DFT results

Compound; Space group; System; Theory; Remark; Result; measured
wurtzite boron arsenide; -; -; GW (G0W0 from PBE); -; calculated minimum direct band gap 2.949 eV; BAs (F-43m): smallest direct gap = 4.12 eV (298 K, ellipsometry)
NbNi₆Al; P6₃/mmc; -; DFT (r2SCAN); -; "spin polarization of the current (negative for minority spin) 0.0 %; smallest principal value of the plasma frequency tensor 2.33 eV; largest principal plasma frequency 2.82 eV; ρλ product 37.4 10⁻¹⁶ Ω m²; minimum ρλ over the transport axes 26.1 10⁻¹⁶ Ω m²; ρ_0λ along the worst transport axis 47.8 10⁻¹⁶ Ω m²"; -
ThNF (thorium nitride fluoride); R3̄m; -; an optimally tuned hybrid with spin-orbit coupling; -; calculated band gap 3.56 eV; band gap = 3.0 eV (approximate experimental value)
Cs2KScCl6; R3; -; r2SCAN+rVV10; -; "crystal density 2.74 g/cm3; formation energy ΔE_cp relative to the most competing phases 62 meV per atom; atomisation energy per atom 3.88 eV atom⁻¹"; -
SbAl₂P₂As; P3m1; -; rSCAN; -; calculated band gap 0.00 eV; -
Cs₃Sn₂Br₉; Pnma; -; r2SCAN+rVV10; -; volume per atom 35.9 A^3/atom; -
TiCoBi; F4̄3m; -; DFT (r2SCAN); -; m_e* 1.95 m_0; -
rock-salt CaTe; Fm-3m; -; HSE06@PBE; -; calculated band gap 2.34 eV; optical gap = 4.1 eV
NaH (sodium hydride); Fm3̄m; at 6 GPa; PET-OMAD-S (machine-learned potential); -; volume per atom 11.4 A^3/atom; NaH (Fm-3m) at ambient pressure: volume = 14.53 Å³/atom (diffraction)
zinc blende ZnTe; -; +1% uniaxial strain along [111]; DFT (PBE); -; "E(ε) − E(0) 0.535 meV per atom; axial stress under uniaxial loading (tensile positive) 0.736 GPa"; -
Y₂Zr₃O₉; P1̄; -; DFT (r2SCAN); -; "crystal density 5.69 g/cm3; atomisation energy per atom 7.43 eV atom⁻¹"; -
ScSbTe; P4/nmm; -; DFT (r2SCAN); -; "ρ_ph(300 K) along the best-conducting direction (r2SCAN) 15.34 μΩ·cm; resistivity anisotropy ρ_max/ρ_min (r2SCAN) 14.83; phonon contribution to the resistivity at 77 K (Ziman formula, r2SCAN meta-GGA) 3.85 μΩ·cm; phonon-limited (1/ρ)(dρ/dT) at T = 300 K from r2SCAN 0.35 % per K; Drude relaxation time at 300 K (r2SCAN) 13.2 fs; intraband plasma energy at the r2SCAN level 4.08 eV"; -
CaPd3Si2; P6/mmm; wavelength: 633, thickness: 10; PBEsol, for the best-conducting or the mean polarisation; -; lowest plasmon energy for the most conductive or the average polarisation 17.10 eV; -
K2CoAlO4; C2; -; r2SCAN+U; -; magnetic moment per atom 0.00 Bohr magnetons per atom; -
LiYFeH₆; F4̄3m; -; DFT (r2SCAN); -; "crystal density 3.61 g/cm3; formation energy ΔE_cp relative to the most competing phases -84 meV per atom; atomisation energy per atom 3.25 eV atom⁻¹"; -
LaAg(IO₃)₄; Cc; -; r2SCAN+D4; -; formation energy from the elements -0.90 eV atom⁻¹; -
NaAlF₄ (sodium tetrafluoroaluminate); Pnc2; -; DFT (r2SCAN); -; formation energy from the elements -3.59 eV atom⁻¹; -
MoSTe; P6₃mc; sheet, 4 layers; PBE+D3(BJ); -; cleavage energy 0.87 J/m2; -
LaTcPO; P4/nmm; -; DFT (r2SCAN); the magnetic order is undecided; magnetic moment per atom 0.09 Bohr magnetons per atom; -
sphalerite (zinc(II) sulfide); -; at 6 GPa; DFT (PBEsol); -; static ε_r 8.3; ZnS (sphalerite, F-43m) at ambient pressure: static permittivity = 8.3 (mineral)
Na₂BaMnO₄F; I4/mcm; -; DFT (r2SCAN); -; formation energy from the elements -2.43 eV atom⁻¹; -
Tl₂La₂SnTe₅; Cm; -; DFT (r2SCAN); -; ε_∞ 10.47; -
cubic lithium sulphide; -; -2% uniaxial strain along [111]; DFT (PBE); -; calculated minimum direct band gap 4.233 eV; -
K₂Ge(IO₃)₆; P3; -; DFT (r2SCAN); -; magnetic moment per atom 0.00 Bohr magnetons per atom; -